{"compound": "orthorhombic Lu3NbO7", "space_group": "Pnma", "method": "HSE12", "calculated smallest direct gap [eV]": 4.912, "measured": "Lu3NbO7 (alloy, Fm-3m): band gap 3.8 eV (absorption edge in optical transmission)"}
{"compound": "cubic antimony nitride (SbN)", "space_group": "Fm-3m", "system": "ISPIN = 1", "method": "r2SCAN", "calculated energy gap [eV]": 0.00}
{"compound": "rhombohedral chromium(III) fluoride (CrF3)", "space_group": "R-3c", "method": "PBEsol", "calculated direct band gap [eV]": 1.68}
{"compound": "monoclinic Ag2HgSiOTeSe2", "space_group": "Cm", "method": "SevenNet-0 (machine-learned potential)", "enthalpy of formation [eV per atom]": -0.45}
{"compound": "orthorhombic ScAlN2", "space_group": "Pmc2_1", "method": "r2SCAN shifted to the HSE06 gap", "n (E ∥ a, λ = 589 nm)": 2.32, "index of refraction for b-polarized light (589 nm)": 2.29, "index of refraction for c-polarized light (589 nm)": 2.33}
{"compound": "YFe4P12", "space_group": "Im-3", "method": "r2SCAN", "average QTAIM atomic volume of Y [Å³]": 13.7, "average QTAIM atomic volume of Fe [Å³]": 10.0, "average QTAIM atomic volume of P [Å³]": 15.0}
{"compound": "hexagonal SrAuBi", "space_group": "P6_3mc", "method": "r2SCAN+rVV10", "stiffness coefficient c11 [GPa]": 115, "stiffness coefficient c12 [GPa]": 62.3, "stiffness coefficient c13 [GPa]": 19.1, "stiffness coefficient c33 [GPa]": 48.1, "stiffness coefficient c44 [GPa]": 23.5}
{"compound": "trigonal Pt3P2S8", "space_group": "P-3m1", "method": "r2SCAN shifted to the HSE06 gap + SOC", "real part of the refractive index at 589 nm with the electric field perpendicular to c": 2.64, "index of refraction for c-polarized light (589 nm)": 2.78}
{"compound": "tetragonal MgVZn6", "space_group": "P4/mmm", "method": "r2SCAN", "average Mg Bader charge [e]": 1.58, "average V Bader charge [e]": 0.83, "average Zn Bader charge [e]": -0.40}
{"compound": "SrZnIn", "space_group": "Pnma", "method": "r2SCAN", "ħω_p [eV]": 3.46, "root mean square (RMS) electron velocity on the Fermi surface [×10⁵ m/s]": 4.63, "ρ0λ product [×10⁻¹⁶ Ω m²]": 21.1, "lowest plasma frequency ωp [eV]": 2.81, "maximum plasma frequency [eV]": 4.05, "ρλ product along the best axis [×10⁻¹⁶ Ω m²]": 15.7}
{"compound": "monoclinic Sr3AsP", "space_group": "C2/c", "method": "r2SCAN+rVV10", "electric field gradient (EFG) Vzz at phosphorus nuclei [×10²¹ V/m²]": 2.25, "quadrupole asymmetry parameter for phosphorus": 0.49}
{"compound": "Co2Ni5Pt2", "space_group": "C2/m", "method": "r2SCAN", "electric field gradient (EFG) Vzz at cobalt nuclei [×10²¹ V/m²]": -4.95, "unsigned quadrupole coupling constant (QCC) of Co [MHz]": 50.3, "highest NQR transition frequency for Co [MHz]": 10.6}
{"compound": "monoclinic barium calcium tungstate (Ba2CaWO6)", "space_group": "C2/m", "system": "-2% axial strain in the [001] direction", "method": "r2SCAN", "lowest zone-center optical phonon frequency (negative if imaginary) [cm-1]": -50.90, "average electronic part of the relative permittivity": 4.185, "static refractive index n(0) averaged over directions": 2.046}
{"compound": "hexagonal Ca2Pt3Si", "space_group": "P6_3/mmc", "method": "r2SCAN", "volume [Å³ per atom]": 17.9}
{"compound": "hexagonal Nd(0001)/rhombohedral InGaZnO4(11-20)", "method": "r2SCAN+rVV10", "shortest nearest-neighbour distance across the interface [Å]": 2.24, "dipole-induced potential shift at the interface [eV]": -0.667}
{"compound": "Ga2SbP", "space_group": "P-4m2", "system": "at 300 K", "method": "r2SCAN+rVV10", "50% thermal conductivity accumulation frequency [cm-1]": 52, "90% thermal conductivity accumulation frequency [cm-1]": 88}
{"compound": "rhombohedral ThRuH6", "space_group": "R-3m", "method": "HSE06", "calculated energy gap [eV]": 3.28}
{"compound": "TiPtCu", "space_group": "P4/nmm", "method": "HSE06", "lowest zone-center optical phonon frequency (negative if imaginary) [cm-1]": 95.34}
{"compound": "Ce6Si4S17", "space_group": "P-1", "method": "r2SCAN", "volume [Å³ per atom]": 23.8, "measured": "volume 23.41 Å³/atom (diffraction)"}
{"compound": "orthorhombic BaGdAgSeS2", "space_group": "Cmcm", "method": "r2SCAN+rVV10", "density of states effective mass for electrons [mₑ]": 1.0, "conduction band effective density of states Nc at 300 K [per cm³]": 2.5e+19, "gap to the next-higher conduction band in the same spin channel [eV]": 0.21, "effective hole mass [mₑ]": 0.90, "effective hole mass for density of states calculations [mₑ]": 1.1, "effective DOS Nv (T = 300 K) [per cm³]": 2.8e+19}
{"compound": "orthorhombic MgNi2O3", "space_group": "Immm", "system": "for T = 300 K", "method": "r2SCAN+U", "κ_lat (a axis) [W/mK]": 38, "lattice thermal conductivity along the b axis [W/mK]": 35, "κL,c [W/mK]": 32}
{"compound": "hexagonal WN(10-12)/orthorhombic BaTiO3(100)", "method": "r2SCAN+rVV10", "remark": "this method failed a lab check: work of separation", "work of separation W_sep [J m-2]": 2.97}
{"compound": "trigonal calcium magnesium nitride (CaMg2N2)", "space_group": "P-3m1", "method": "r2SCAN with HSE06 band edges", "p-type Fermi-level pinning energy relative to the valence band maximum [eV]": 0.21, "n-type doping limit below the CBM [eV]": 0.28}
{"compound": "Y2NiIr3", "space_group": "R-3m", "method": "r2SCAN", "n(Y 4d) per atom summed over filled states": 2.2, "mean energy of the filled yttrium 4d states measured from the Fermi level [eV]": -2.97, "n(Ni 3d) per atom summed over filled states": 8.8, "mean energy of the filled nickel 3d states measured from the Fermi level [eV]": -2.01, "n(Ir 5d) per atom summed over filled states": 8.0, "mean energy of the filled iridium 5d states measured from the Fermi level [eV]": -3.05}